DFT results

Task: estimate the DFT-r2SCAN result for Al substituting for Si (site 1 of 4) in HfW2TiSi4 (space group Pm) (1 in 16).
Answer: ΔE_sub 0.60 eV

Q: What does DFT-r2SCAN give for Mg₃LiKO₄ (space group Cm)?
A: The softest optical mode frequency at q = 0 (negative if unstable) is 114.2 cm-1.

Q: What does r2SCAN+D3(BJ) give for C₆Br₃F₃ (space group C2/c)?
A: The V/N is 16.8 Å³/atom.

Q: What does r2SCAN+rVV10 give for C₅H₇N₃O₃ (space group P2₁/c)?
A: The Bader volume averaged over C sites is 9.7 Å3, the Bader volume averaged over H sites is 4.3 Å3, the Bader volume averaged over O sites is 16.1 Å3 and the Bader volume averaged over N sites is 11.8 Å3.

Q: What does DFT-r2SCAN give for tugtupite (AlBeNa₄Si₄O₁₂Cl) (remark: signs depend on the cell's orientation)?
A: The linear EO (Pockels) coefficient r63 is -0.30 pm/V, the linear EO (Pockels) coefficient r41 is -0.28 pm/V, the linear EO (Pockels) coefficient r13 is -0.12 pm/V and the linear EO (Pockels) coefficient r51 is -0.02 pm/V.

Task: estimate the LDA (VWN) result for SnWV₆ (space group Pm-3) (constrained to the V₆WGe lattice).
Answer: calculated band gap 0.00 eV

Task: estimate the DFT-r2SCAN result for RhNi₂P (space group Cmcm).
Answer: ⟨q_Bader⟩(Ni) 0.16 e, ⟨q_Bader⟩(Rh) -0.09 e and ⟨q_Bader⟩(P) -0.24 e

Q: What does DFT-r2SCAN give for tetragonal Pt₂Si?
A: The ΔEf is -0.77 eV/atom.
In experiments on Pt2Si (I4/mmm), the formation enthalpy is -190 kJ/mol (298.15 K, calorimetry).